DFT results

When monoclinic Al2AmBr8 (space group P2/c) is calculated with r2SCAN+rVV10, the energy above the convex hull is 0.0 meV/atom, the cohesive energy is 3.49 eV/atom, the calculated density is 4.43 g/cm^3 and the formation enthalpy with spin-orbit coupling is -1.468 eV/atom.

We ran r2SCAN meta-GGA on orthorhombic SnY2Zn5 (space group Cmcm) and found that its energy width ΔE of the hyperbolic window is 0.00 eV and its average interband dielectric loss factor ε″ over the 800–2500 nm band is 38.

We ran r2SCAN meta-GGA on monoclinic As4MnNi (space group P2/m) and found that its mean Mn spin moment together with the spin it induces in its surroundings is 2.69 μB.

We ran r2SCAN+rVV10 with HSE06 band edges on a rhombohedral MgPdF6(0001)/SiO2(101) (P41212) stack and found that its VBO (MgPdF6 − SiO2) is 0.000428 eV and its CBO (MgPdF6 − SiO2) is -3.32 eV.

When θ-NTa (at 300 K) is calculated with r2SCAN meta-GGA (remark: metallic, and in good metals electrons carry most of the heat; the lattice part leaves out scattering by electrons, so may be too high), the κ_lat is 990 W/(m K), the lattice thermal conductivity κ_l in the absence of isotopic disorder is 990 W/(m K), the κ_ph with boundary scattering for 100 nm grains is 93 W/(m K), the thermal diffusivity due to phonons is 340 mm²/s, the C_V per unit volume is 2.87 MJ/(m³ K) and the heat-capacity-weighted anharmonic linewidth (% of frequency) is 0.050. Measurements on it find a thermal conductivity of 928 W/(m K) (along c, the total, of which electrons carry little, at room temperature, by time-domain thermoreflectance, on a single crystal).

We ran r2SCAN meta-GGA on tetragonal Ga4Ge3Sr2Zn (space group P-4m2) and found that its interband ε_2 at 0.5 eV is 45, its interband ε_2 at 0.75 eV is 28, its interband ε_2 at 1 eV is 32, its interband ε_2 at 1.25 eV is 27, its interband ε_2 at 1.5 eV is 27 and its interband ε_2 at 2 eV is 27.

When amorphous 64Ta2O5·16.2Al2O3·19.8BaO is calculated with r2SCAN with HSE06's shift (remark: a learned potential made the glass), the calculated Tauc bandgap E_g is 4.829 eV and the refractive index at 633 nm is 1.983.

We ran r2SCAN meta-GGA on tetragonal AuP2Sn3 (space group I4/mmm) and found that its real part ε_1 of the complex permittivity for 633 nm light is -20 and its imaginary dielectric function ε_2(633 nm) is 31.

We ran r2SCAN meta-GGA on orthorhombic Ge3La2Ru (space group Fmmm) and found that its shortest Ru–Ge bond length is 2.42 angstrom, its shortest La–Ru bond length is 3.23 angstrom and its shortest La–Ge bond length is 3.24 angstrom.

When orthorhombic Ge2Te2Zr5 (space group Cmce) is calculated with r2SCAN meta-GGA, the interband ε_2 at 0.5 eV is 93, the interband ε_2 at 0.75 eV is 44, the interband ε_2 at 1 eV is 37, the interband ε_2 at 1.25 eV is 30, the interband ε_2 at 1.5 eV is 21 and the interband ε_2 at 2 eV is 15.

When hexagonal Ga5IrTi3 (space group P-62m) is calculated with r2SCAN meta-GGA, the intrinsic resistivity at 300 K is 129.6 uOhm cm.

We ran HSE06 + spin-orbit coupling on n-type conduction in tetragonal Ag2MgSe4Si (space group I-42m) and found that its Seebeck coefficient at 300 K and a carrier concentration of 1e+18 cm⁻³ is -275 μV/K, its Seebeck coefficient at 300 K and a carrier concentration of 1e+19 cm⁻³ is -108 μV/K and its Seebeck coefficient at 300 K and a carrier concentration of 1e+20 cm⁻³ is -28 μV/K.

We ran SCAN on hexagonal AuInNb (space group P63/mmc) and found that its DOS within ~0.2 eV of E_F is 0.802 states/eV per atom.

When tetragonal Ge4IrLa2Ni3 (space group P4mm) is calculated with r2SCAN meta-GGA, the orbital-resolved DOS at E_F for La 5d (eV⁻¹ per La atom) is 0.66, the orbital-resolved DOS at E_F for La 4f (eV⁻¹ per La atom) is 0.078, the orbital-resolved DOS at E_F for Ni 3d (eV⁻¹ per Ni atom) is 0.66, the orbital-resolved DOS at E_F for Ir 5d (eV⁻¹ per Ir atom) is 0.42, the orbital-resolved DOS at E_F for Ge 4s (eV⁻¹ per Ge atom) is 0.037 and the orbital-resolved DOS at E_F for Ge 4p (eV⁻¹ per Ge atom) is 0.39.

When Sn2OF2 (space group P42/nmc) is calculated with r2SCAN meta-GGA, the electron band mass is 0.62 m_e.

When tetragonal B2GaNi7 (space group I4/mmm) is calculated with r2SCAN meta-GGA, the intraband plasma frequency is 3.26 eV, the root-mean-square Fermi velocity is 2.68 ×10⁵ m/s, the resistivity–mean free path product (ρλ) is 13.7 ×10⁻¹⁶ Ω m², the ω_p,min is 2.63 eV, the ω_p,max is 3.54 eV and the resistivity–mean free path product along the best axis is 11.9 ×10⁻¹⁶ Ω m².

When valence-band holes in oldhamite (CaS) is calculated with r2SCAN + spin-orbit coupling, the maximum power factor per unit relaxation time (PF/τ) for Seebeck magnitudes ≥ 100 μV/K at 300 K is 9.0 ×10¹⁰ W/(m K² s).

When monoclinic AuLaTe4Zn2 (space group P2/m) (at 4 GPa) is calculated with HSE06 hybrid DFT (remark: doubtful: the cells may differ in a second way, such as a distortion that only some of them made, so their differences needn't come from the stated change), the DOS within ~0.2 eV of E_F is 0.052 states/eV per atom.

We ran HSE06 hybrid DFT on CaMgSi (space group P21/m) and found that its calculated energy gap is 0.46 eV. As measured, CaMgSi (Pnma) has a band gap of 0.26 eV (photoemission).

When an oxygen divacancy (V_O–V_O) in zircon (O4SiZr) is calculated with HSE06 hybrid DFT, the pair binding energy (isolated defects minus complex) for p-type limit, E_F = E_v is 0.98 eV, the pair binding energy (isolated defects minus complex) for E_F = E_v + E_g/2 is 0.98 eV, the pair binding energy (isolated defects minus complex) for Fermi level at the host's own trapped electron's level is -0.21 eV and the pair binding energy (isolated defects minus complex) for neutral defects is 0.35 eV.

When rhombohedral As2HfTi (space group R3m) is calculated with r2SCAN meta-GGA, the orbital-resolved DOS at E_F for Hf 5d (eV⁻¹ per Hf atom) is 0.25, the orbital-resolved DOS at E_F for Ti 3d (eV⁻¹ per Ti atom) is 0.53, the orbital-resolved DOS at E_F for As 4s (eV⁻¹ per As atom) is 0.002 and the orbital-resolved DOS at E_F for As 4p (eV⁻¹ per As atom) is 0.016.

When cubic PdTi (space group Pm-3m) (at 16 GPa) is calculated with SevenNet-l3i5 (machine-learned potential), the elastic stiffness c11 is 188.9 GPa, the elastic stiffness c12 is 230.4 GPa and the elastic stiffness c44 is 52.38 GPa.

We ran RPA+ on HSE06's orbitals on Ag_i migration in GaN (wurtzite, q = +1) (remark: this method missed its lab check) and found that its energy barrier for diffusion within the (0 0 1) plane is 0.26 eV.

When hexagonal Ag2Mg3Sc (space group P63/mmc) is calculated with r2SCAN meta-GGA, the N(E_F) is 0.63 per eV per atom.